{"compound": "Ca2VO4Br", "space_group": "Pbcm", "method": "hybrid DFT (HSE06)", "calculated band-gap energy [eV]": 4.2}
{"compound": "Ag4AuSn", "space_group": "Amm2", "method": "DFT (r2SCAN)", "ρλ along the worst axis [×10⁻¹⁶ Ω m²]": 16.3}
{"compound": "Sr2AuZn4Ge3", "space_group": "P-4m2", "method": "DFT (r2SCAN)", "bulk elastic modulus [GPa]": 68}
{"compound": "Y3Mg2Ag", "space_group": "P4/mmm", "method": "DFT (r2SCAN)", "total magnetic moment per atom [μB/atom]": 0.0}
{"compound": "Pd5SbTe", "space_group": "P4/mmm", "method": "DFT (r2SCAN)", "plasma energy ħω_p [eV]": 5.27, "√⟨v_F²⟩ [×10⁵ m/s]": 5.57, "product of electrical resistivity ρ and carrier mean free path λ [×10⁻¹⁶ Ω m²]": 10.4, "min. plasma freq. [eV]": 4.78, "highest plasma frequency ωp in any direction [eV]": 5.50, "ρλ product along the best axis [×10⁻¹⁶ Ω m²]": 9.43}
{"compound": "NaAlP2Se6", "system": "point defect As(P) in a sheet, 7.14% As", "method": "DFT (r2SCAN)", "CBM depth below vacuum [eV]": 4.1}
{"compound": "K2AgAsCl6", "space_group": "R-3", "method": "r2SCAN+rVV10", "formation enthalpy [eV/atom]": -1.4}
{"compound": "(10-10)-oriented RbMo3Te3 surface", "space_group": "P63/m", "method": "RPBE", "WF [eV]": 2.8}
{"compound": "LiIrS2", "space_group": "R-3m", "method": "BEEF-vdW", "remark": "doubtful: the result may have an error that comes from the set-up or the analysis", "lowest optical phonon frequency at Γ (imaginary shown as negative) [cm-1]": 219.1}
{"compound": "SrCo6As4", "space_group": "P-6m2", "method": "DFT (r2SCAN)", "formation enthalpy [eV/atom]": -0.2}
{"compound": "(10-11)-oriented La2RhGe3 surface", "space_group": "P6/mmm", "method": "DFT (r2SCAN)", "WF [eV]": 3.1}
{"compound": "K2UOSe3", "space_group": "Immm", "method": "r2SCAN shifted to the HSE06 gap + SOC", "a-axis refractive index at 589 nm": 2.34, "refractive index for 589 nm light polarised parallel to the b-axis": 2.83, "real part of the refractive index for E ∥ c at 589 nm": 3.02}
{"compound": "Ca5PdPt2", "space_group": "I4/mcm", "method": "DFT (r2SCAN)", "real part of the dielectric function at 633 nm": -5.4, "Im(ε) at 633 nm": 13}
{"compound": "HfSn3S8", "space_group": "Cm", "method": "PET-MAD-S 1.6+D3(BJ) (machine-learned potential)", "cell volume per atom [A^3/atom]": 23}
{"compound": "(10-17)-oriented Dy3Ir7B2 surface", "space_group": "R-3m", "method": "DFT (r2SCAN)", "surface energy per unit area [J/m^2]": 2.1}
{"compound": "Ga3Al2AsN2P2", "space_group": "Cm", "method": "PET-OMAD-S (machine-learned potential)", "remark": "without LO-TO splitting", "highest optical phonon frequency at Γ [cm-1]": 672}
{"compound": "BaAg10In2", "space_group": "Fmmm", "method": "DFT (r2SCAN)", "imaginary part of the dielectric constant due to interband transitions at 0.5 eV": 101, "imaginary part of the dielectric constant due to interband transitions at 0.75 eV": 70, "imaginary part of the dielectric constant due to interband transitions at 1 eV": 65, "imaginary part of the dielectric constant due to interband transitions at 1.25 eV": 39, "imaginary part of the dielectric constant due to interband transitions at 1.5 eV": 24, "imaginary part of the dielectric constant due to interband transitions at 2 eV": 10}
{"compound": "LaGaOS2", "space_group": "Pca21", "method": "hybrid DFT (HSE06)", "density [g/cm^3]": 4.742, "mean nearest-neighbor separation [Å]": 2.285, "a [Å]": 5.893, "b lattice parameter [Å]": 11.77, "cell length c [Å]": 5.829, "mean first-shell distance at the S site [Å]": 2.281}
{"compound": "amorphous Al0.4Zr0.36Ta0.24O1.92", "method": "DFT (r2SCAN)", "remark": "a learned potential made the glass", "static relative permittivity": 16.862}
{"compound": "Sc2WO6", "space_group": "P321", "system": "p-type carriers", "method": "r2SCAN + SOC", "remark": "The holes are so heavy that they may hop rather than move in bands, which the calculation assumes", "Seebeck coefficient at 600 K and a carrier concentration of 1e+18 cm⁻³ [μV/K]": 825, "Seebeck coefficient at 600 K and a carrier concentration of 1e+19 cm⁻³ [μV/K]": 627, "Seebeck coefficient at 600 K and a carrier concentration of 1e+20 cm⁻³ [μV/K]": 428, "Seebeck coefficient at 600 K and a carrier concentration of 1e+21 cm⁻³ [μV/K]": 231}
{"compound": "CuScSeS", "space_group": "C2/m", "method": "r2SCAN + SOC", "remark": "The undoped crystal's own electrons and holes change the coefficient by 10 μV/K or more up to 10¹⁸ per cm³ at 900 K, and the second set's often at heavier doping and lower temperature too. Those values hang on the gap, and on giving electrons and holes the same relaxation time. r2SCAN usually makes a gap too narrow. HSE06 gives these bands a gap of 1.63 eV", "σ/τ (undoped, best-conducting axis, 600 K) [×10¹⁸ per Ω m s]": 0.00083, "σ/τ (undoped, best-conducting axis, 900 K) [×10¹⁸ per Ω m s]": 0.032, "σ2/τ (undoped, 600 K) [×10¹⁸ per Ω m s]": 0.00066, "σ2/τ (undoped, 900 K) [×10¹⁸ per Ω m s]": 0.028, "undoped electrical conductivity over relaxation time along the third principal axis at 600 K [×10¹⁸ per Ω m s]": 0.00032, "undoped electrical conductivity over relaxation time along the third principal axis at 900 K [×10¹⁸ per Ω m s]": 0.016}
{"compound": "CaFeOSe", "space_group": "Cmc21", "method": "DFT (r2SCAN)", "mean Fe spin magnetic moment including the spin polarization it induces [Bohr magnetons]": 4}
{"compound": "MnScIrO6", "space_group": "P-31c", "method": "r2SCAN+U", "DOS-weighted average phonon frequency ωav [cm-1]": 367, "Debye temperature from the mean phonon frequency [K]": 705, "width of the largest phonon bandgap [cm-1]": 29, "zero-point vibrational energy [meV per atom]": 68.3, "specific heat at constant volume at 298 K [J/(g K)]": 0.439}
{"compound": "CsSCN", "space_group": "Pnma", "measured": "bulk modulus 13.2 GPa (adiabatic)", "method": "MS2", "bulk elastic modulus [GPa]": 12}